First-principles data

crystal  symmetry  method  heat capacity at constant pressure at 300 K by r2SCAN [J/(mol K)]  observed
δ-NiIn  Pm-3m, cubic  r2SCAN, quasi-harmonic to first order, at constant pressure, with the electrons' part, if any  51.0  -
La₂NiOs₃  R-3m, rhombohedral  r2SCAN, quasi-harmonic to first order, at constant pressure, with the electrons' part, if any  150.0  -
monoclinic AlNbO4  C2/m  r2SCAN, quasi-harmonic to first order, at constant pressure, with the electrons' part, if any  105.6  heat capacity 98.88 J/(mol K) (polycrystal, 273 K, DSC)
InNbO4  P2/c  r2SCAN, quasi-harmonic to first order, at constant pressure, with the electrons' part, if any  114.6  -
Ca₂YTh₃Sb₆  C2/m, monoclinic  r2SCAN, quasi-harmonic to first order, at constant pressure, with the electrons' part, if any  296  -
BaTi₄O₉  Pmmn, orthorhombic  r2SCAN, quasi-harmonic to first order, at constant pressure, with the electrons' part, if any  269  -
hexagonal diamond Si  P6₃/mmc, hexagonal  r2SCAN, quasi-harmonic to first order, at constant pressure, with the electrons' part, if any  19.8  Si (Fd-3m): heat capacity 20 J/(mol K) (at STP)
ZnAlPS  Pmm2, orthorhombic  r2SCAN+rVV10, quasi-harmonic to first order, at constant pressure, with the electrons' part, if any  86.4  -
Ti₂Pd₂Au  Cmcm, orthorhombic  r2SCAN, quasi-harmonic to first order, at constant pressure, with the electrons' part, if any  124.5  -
Al2TeO6  P42/mnm  r2SCAN, quasi-harmonic to first order, at constant pressure, with the electrons' part, if any  149.4  -
takedaite (Ca₃(BO₃)₂)  -  r2SCAN, quasi-harmonic to first order, at constant pressure, with the electrons' part, if any  190  heat capacity 185 J/(mol K) (300 K)
LaRhP  I4₁md, tetragonal  r2SCAN, quasi-harmonic to first order, at constant pressure, with the electrons' part, if any  72.6  -
Ca2OsH6  Fm-3m  r2SCAN, quasi-harmonic to first order, at constant pressure, with the electrons' part, if any  115.2  -
TiNb3B8  P6/mmm  r2SCAN, quasi-harmonic to first order, at constant pressure, with the electrons' part, if any  196  -
TiVGaC  P-3m1  r2SCAN, quasi-harmonic to first order, at constant pressure, with the electrons' part, if any  80.8  -
AcAlO₃  Pm-3m, cubic  r2SCAN, quasi-harmonic to first order, at constant pressure, with the electrons' part, if any  97.5  -
Li₃P  Pm-3n, cubic  r2SCAN+rVV10, quasi-harmonic to first order, at constant pressure, with the electrons' part, if any  87.2  -
σ-Nb₂Pt  -  r2SCAN, quasi-harmonic to first order, at constant pressure, with the electrons' part, if any  74.1  -
CuAlTeSe  Cc  r2SCAN+rVV10, quasi-harmonic to first order, at constant pressure, with the electrons' part, if any  93.6  -
Sr₄PtO₆  R-3c, rhombohedral  r2SCAN, quasi-harmonic to first order, at constant pressure, with the electrons' part, if any  234  -
Sc₃S₄  I4/mmm, tetragonal  r2SCAN, quasi-harmonic to first order, at constant pressure, with the electrons' part, if any  160.3  -
TlBaO₃  Imma, orthorhombic  r2SCAN, quasi-harmonic to first order, at constant pressure, with the electrons' part, if any  116.5  -
CaHfN₂  R-3m, rhombohedral  r2SCAN, quasi-harmonic to first order, at constant pressure, with the electrons' part, if any  80.4  -
CaCd₂As₂  P-3m1, trigonal  r2SCAN+rVV10, quasi-harmonic to first order, at constant pressure, with the electrons' part, if any  122.5  -
Bi₆WO₁₂  R-3, rhombohedral  r2SCAN+rVV10, quasi-harmonic to first order, at constant pressure, with the electrons' part, if any  401  -
NiTiTe₂  P-3m1, trigonal  r2SCAN, quasi-harmonic to first order, at constant pressure, with the electrons' part, if any  100.0  -
CaPdBi  Pnma, orthorhombic  r2SCAN, quasi-harmonic to first order, at constant pressure, with the electrons' part, if any  75.9  -
Sc₆RhN₄  I4/mmm, tetragonal  r2SCAN, quasi-harmonic to first order, at constant pressure, with the electrons' part, if any  227  -
rhombohedral PrAlO₃  -  r2SCAN, quasi-harmonic to first order, at constant pressure, with the electrons' part, if any  93.5  -
Al  -  r2SCAN, quasi-harmonic to first order, at constant pressure, with the electrons' part, if any  23.4  heat capacity 24.2 J/(mol K) (fcc, 298 K)
RhBO₃  R-3c, rhombohedral  r2SCAN, quasi-harmonic to first order, at constant pressure, with the electrons' part, if any  74.5  -
CaSnO3  R-3  r2SCAN, quasi-harmonic to first order, at constant pressure, with the electrons' part, if any  98.5  -